What is the first ionization energy of neptunium (Np)? It is 6.27 eV.

The first ionization energy of the boron (B) atom is 8.30 eV.

In the gas phase, calcium (Ca) has a first ionization energy of 6.11 eV as a free atom.

Tables give the first ionization energy of rhodium (Rh) as 7.46 eV.

The first ionization energy of carbon (C) is 11.26 eV.

What is the first ionization energy of aluminum (Al)? It is 5.99 eV.